Simulation summary

Within HSE, a nearest-neighbor H_i–Li_Ga pair in β-Ga2O3 (remark: shallow levels aren't counted) is found to have a most negative thermodynamically stable charge state of -1 e.
Y3NbO7 (space group Cmcm) (+0.8% biaxial strain in the (001) plane) was studied in PBE0, where its calculated minimum direct band gap equals 5.354 eV.
an antimony(0001)/niobium monoboride (001) junction was studied in r2SCAN+rVV10, where its interfacial work of separation equals 1.93 J/m2, its shortest nearest-neighbour distance across the interface equals 2.35 Å and its contact potential difference Φ(Sb) − Φ(NbB) equals 0.78 eV.
In the lab, MgB2 (P6/mmm) shows a shear modulus of 115.3 GPa (ceramic, resonant ultrasound spectroscopy), a Young's modulus of 385 GPa (single crystal, 60 mN load, inclusion grains in sintered sample, nanoindentation) and a Poisson's ratio of 0.181 (ceramic, resonant ultrasound spectroscopy). Within optB88-vdW, AlB2-type MgB2 is found to have a modulus of elasticity in shear (isotropic) of 118 GPa, an effective isotropic Young modulus Y of 280 GPa, an isotropic Poisson ratio ν of 0.185, a c11 of 424 GPa, a c12 of 56.5 GPa and a c13 of 35.3 GPa.
RuAl2 (space group I4/mmm) (+2.25% uniaxial strain along [001], other dimensions held) was studied in GGA-PBEsol (remark: without LO-TO splitting), where its highest phonon wavenumber at q = 0 (without LO–TO splitting) equals 431 cm^-1.
Ti2Ni2PtCuAl2 (space group P-4m2) was studied in r²SCAN, where its ε2^inter(3 eV) equals 18 and its ε2^inter(5 eV) equals 9.0.
Within r²SCAN, Pt2PdSi (space group Cmcm) is found to have a density of states at the Fermi energy including spin-orbit interaction of 0.42 per eV per atom.
KAgCO3 (space group Ibca) was studied in r²SCAN, where its electron mass parallel to the c-axis equals 1.6 m₀, its electron mass parallel to the b-axis equals 2.6 m₀ and its electron m* (∥ a) equals 4.9 m₀.
Cu3Al (space group I4/mmm) was studied in r²SCAN (remark: without LO-TO splitting), where its highest phonon wavenumber at q = 0 (without LO–TO splitting) equals 296 cm^-1.
FeI2 (space group C2/m) was studied in r2SCAN+U+rVV10, where its elastic stiffness constant C44 equals 6.4 GPa, its elastic stiffness constant C55 equals 6.0 GPa, its elastic stiffness constant C66 equals 16.8 GPa, its elastic stiffness constant C15 equals 1.8 GPa, its elastic stiffness constant C25 equals -1.3 GPa and its elastic stiffness constant C35 equals 0.0 GPa.
Within r2SCAN+U, Ag4NiTeO6 (space group P-1) is found to have an electric field gradient Vzz at Ni of 0.91 ×10²¹ V/m², an asymmetry parameter η of the Ni EFG tensor of 0.48, a magnitude of the Ni quadrupole coupling constant of 3.56 MHz, a highest NQR transition frequency for Ni of 1.84 MHz, an electric field gradient Vzz at Te of -2.05 ×10²¹ V/m² and an asymmetry parameter η of the Te EFG tensor of 0.21.
a zirconium(10-11)/tin selenide (100) (Pnma) junction was studied in r2SCAN+rVV10, where its shortest nearest-neighbour distance across the interface equals 2.60 Å and its dipole potential step across the interface equals -0.04 eV.
Within r²SCAN, MnCu4 (space group I4/m) is found to have a reflectivity at 450 nm of 53 %, a reflectivity at 550 nm of 54 %, a reflectivity at 633 nm of 54 % and a reflectivity at 650 nm of 55 %.
Within r²SCAN, Rb2HgF6 (space group Fm-3m) is found to have a formation energy relative to the convex hull of 22 meV/atom, a cohesive energy per atom of 2.79 eV/atom, a density ρ of 4.91 g/cm3 and a ΔEf with SOC of -2.002 eV/atom.
Fr3NaCd2F9 (space group P-3m1) was studied in r²SCAN, where its electric field gradient Vzz at Na equals -0.22 ×10²¹ V/m², its asymmetry parameter η of the Na EFG tensor equals 0.00, its magnitude of the Na quadrupole coupling constant equals 0.558 MHz, its highest NQR transition frequency for Na equals 0.279 MHz, its electric field gradient Vzz at Cd equals 1.07 ×10²¹ V/m² and its asymmetry parameter η of the Cd EFG tensor equals 0.00.
Within GGA-PBEsol, Hf2ZrIrN (space group Cmcm) is found to have a lowest optical-branch frequency at the BZ center (negative for an imaginary mode) of 80.82 cm^-1.